| Compound | Space group | System | experiment | Theory | Remark | Result |
|---|---|---|---|---|---|---|
| monoclinic Ga₃BN₄ | Cm | conduction electrons | - | r2SCAN+SOC | - | S (600 K, doping 1e+18 cm⁻³) -419 uV/K; S (600 K, doping 1e+19 cm⁻³) -228 uV/K; S (600 K, doping 1e+20 cm⁻³) -79 uV/K |
| cubic Cs₂TlAsBr₆ | Fm-3m | - | - | r2SCAN+rVV10 | - | principal EFG component Vzz at the Cs site 0.00 ×10²¹ V/m²; principal EFG component Vzz at the Tl site 0.00 ×10²¹ V/m²; principal EFG component Vzz at the As site 0.00 ×10²¹ V/m²; principal EFG component Vzz at the Br site 32.1 ×10²¹ V/m²; η of the EFG at Br 0.00; magnitude of the Br quadrupole coupling constant 239 MHz |
| monoclinic ordered Mg₀.₁Hg₀.₁Zn₀.₈Se₀.₆Te₀.₄ | C2 | - | - | SOGGA | - | formation energy from the elements -0.50 eV atom⁻¹ |
| hexagonal Zr₃Ti₃Cr₆Ge₅Si(10-12) | P-62m | - | - | r2SCAN | - | E_vac − EF 3.49 eV |
| W2MoAl8 | C2/m | - | - | r2SCAN | - | elastic stiffness constant C46 -19.7 GPa |
| tetragonal Cu₃Al | I4/mmm | - | - | LDA | - | volume per atom 11.5 Å3/atom |
| monoclinic AsSe₂(001) | C2 | terminated by Se over AsSe, from the bulk band edges | - | HSE06 | - | surface electron affinity χ 3.65 eV |
| tetragonal GdO | P4/mmm | - | - | r2SCAN | - | volume per atom 21.2 Å3/atom |
| orthorhombic Ac₂Si₂O₇ | Pnma | temperature: 300 | - | r2SCAN | - | lattice thermal conductivity along [001] at room temperature obtained by solving the BTE with r2SCAN force constants 0.72 W/(m·K) |
| tetragonal Sc₅Cu₄Au | P4/mmm | - | - | r2SCAN | metallic, and in good metals electrons carry most of the heat | K/G 2.24; longitudinal elastic wave velocity (vl) 4.97 km s⁻¹; shear wave velocity 2.63 km s⁻¹; average acoustic velocity 2.94 km s⁻¹; Debye temperature θD 338 K; theoretical minimum κL 0.85 W/(m·K) |
| tetragonal Ag₂RuF₆ | P4/mnc | - | - | r2SCAN | - | E above hull 32 meV per atom; atomization energy per atom 3.56 eV atom⁻¹; ρ 5.42 g/cm3 |
| Cs6MgTe4 | P63mc | neutral Mg vacancy | - | r2SCAN+rVV10 | - | change in total supercell magnetisation on introducing a vacancy 0.00 μ_B |
| CdCl2 | P-3m1 | - | CdCl2 (R-3m): formation enthalpy -391.5 kJ/mol (298 K) | HSE06+D3 | - | formation energy from the elements -1.30 eV atom⁻¹ |
| trigonal TlCaBiCl₆ | P-31c | - | - | r2SCAN+rVV10 | - | E above hull 33 meV per atom; atomization energy per atom 3.41 eV atom⁻¹; ρ 3.85 g/cm3; SOC-corrected formation energy -1.674 eV atom⁻¹ |
| monoclinic Pd₂VSe₆ | C2/m | - | - | r2SCAN+rVV10 | - | average Bader charge of Pd 0.29 e; average Bader charge of V 1.41 e; average Bader charge of Se -0.33 e |
| monoclinic Zr₂PtS₄Se₂ | Cm | - | - | PET-MAD-S 1.6+D3(BJ) (machine-learned potential) | - | frequency of the lowest Γ-point optical mode (negative values denote imaginary frequencies) 44.91 cm^-1 |
| L12 Ni₃Si | - | +2% uniaxial strain parallel to [110] | - | rev-vdW-DF2 | - | volume per atom 10.7 Å3/atom |
| triclinic MgMo₂O₂(PO₄)₂ | P1 | - | - | r2SCAN+U | - | n(Mo 4d) per atom summed over filled states 3.8; mean energy of the filled molybdenum 4d states measured from the valence band edge -4.06 eV; n(P 3p) per atom summed over filled states 1.0; mean energy of the filled phosphorus 3p states measured from the valence band edge -7.06 eV; n(O 2p) per atom summed over filled states 5.0; mean energy of the filled oxygen 2p states measured from the valence band edge -4.72 eV |
| tetragonal In₄Ga₅Sn | P4/nmm | - | - | r2SCAN | - | first-neighbor distance r(Ga–Ga) 2.49 Å; shortest In–Ga bond length 2.88 Å; shortest Ga–Sn bond length 3.34 Å |
| KHSe3 | P-1 | - | - | PET-OMat-S (machine-learned potential) | doubtful: it relaxed to a cell whose proportions differ from the given one's by over 8% | compression modulus 6 GPa |
| tetragonal perovskite KMnF₃ | I4/mcm | -3% uniaxial strain parallel to [001] | KMnF3 (Pnma): ordered moment 4.8 μB (for Mn, give or take 0.2, at 10 K, by neutron diffraction, on a powder) | r2SCAN | not the ground state | largest atomic spin magnetic moment 4.195 μ_B |
| TaNb5As2P4 | Imm2 | -2% biaxial strain in the (001) plane | - | r2SCAN | - | ΔE vs. the undeformed cell 15.76 meV per atom; average in-plane normal stress (+ tensile, − compressive) -7.605 GPa |
| NiMn4O8 | C2/m | at 600 K | - | r2SCAN+U | - | upper cut-off frequency enclosing 50% of the integrated spectral thermal conductivity κ(ω) 86 cm^-1; upper cut-off frequency enclosing 90% of the integrated spectral thermal conductivity κ(ω) 332 cm^-1 |
| monoclinic PdHBr₆ | C2/m | - | - | PET-MAD-S 1.6 (machine-learned potential) | doubtful: it includes the strain energy of another functional's geometry | formation energy from the elements -0.27 eV atom⁻¹ |
| monoclinic K₂Zn₂Si₈O₁₉ | C2 | - | - | r2SCAN | - | mh* along b 3.9 m_e |
| rhombohedral Ca₃Cu₇Al₂ | R-3m | - | - | r2SCAN | - | ε2 at 0.5 eV excluding the intraband (Drude) term 181; ε2 at 0.75 eV excluding the intraband (Drude) term 79; ε2 at 1 eV excluding the intraband (Drude) term 34; ε2 at 1.25 eV excluding the intraband (Drude) term 25; ε2 at 1.5 eV excluding the intraband (Drude) term 16; ε2 at 2 eV excluding the intraband (Drude) term 10 |
| Te-As-Ge glass (20 at.% As and 17 at.% Ge, balance Te) | - | - | - | r2SCAN with HSE06's shift | a learned potential made the glass | refractive index (1550 nm) 4.238 |
| tetragonal BaLa₂O₂ | I4/mmm | - | - | r2SCAN+rVV10 | - | ħω_p 1.92 eV; Fermi-surface rms average of vF 3.07 ×10⁵ m/s; ρλ 44.1 ×10⁻¹⁶ Ω m²; minimum plasma frequency 0.53 eV; largest intraband plasma frequency 2.32 eV; figure of merit ρλ along the optimal transport axis 30.7 ×10⁻¹⁶ Ω m² |
| Zn5TeSe4 | I-4m2 | interstitial Se | - | r2SCAN with HSE06 band edges | - | zero-phonon line for electron capture in charge state +1 1.76 eV; dFC (electron capture, initial charge state +1) 0.32 eV; mean phonon energy of the q → q − 1 electron-capture transition with q = +1 21 meV; lower limit of the Huang-Rhys parameter for electron capture at q = +1 15.2; classical activation energy for non-radiative electron capture by a centre of charge +1 1.66 eV; emission peak energy for radiative electron capture in charge state +1 1.45 eV |
| monoclinic LaAg(CO₃)₂ | C2/c | hole carriers | - | HSE06+SOC | The holes are so heavy that they may hop rather than move in bands, which the calculation assumes | peak relaxation-time-normalized power factor at room temperature 11 ×10¹⁰ W/(m K² s); peak relaxation-time-normalized power factor at 600 K 7.9 ×10¹⁰ W/(m K² s); peak relaxation-time-normalized power factor at 900 K 5.8 ×10¹⁰ W/(m K² s) |
| monoclinic C₁₄H₁₆B₂FeO₄ | C2/m | - | - | r2SCAN+rVV10 | - | electron effective mass mn* (density of states) 7.0 m_e; electron effective density of states (Nc) at room temperature 4.7e+20 per cm³; gap to the next-higher conduction band 0.34 eV; effective hole mass for density of states calculations 24 m_e; effective valence band density of states (300 K) 2.9e+21 per cm³; valence-band separation Ev1 − Ev2 0.01 eV |
| monoclinic Hf₃S₃Se₂Te | Cm | 2D sheet, layer count 2 | - | rev-vdW-DF2 | - | density of states N(E) averaged over approximately EF ± 0.2 eV 0.134 states/eV per atom |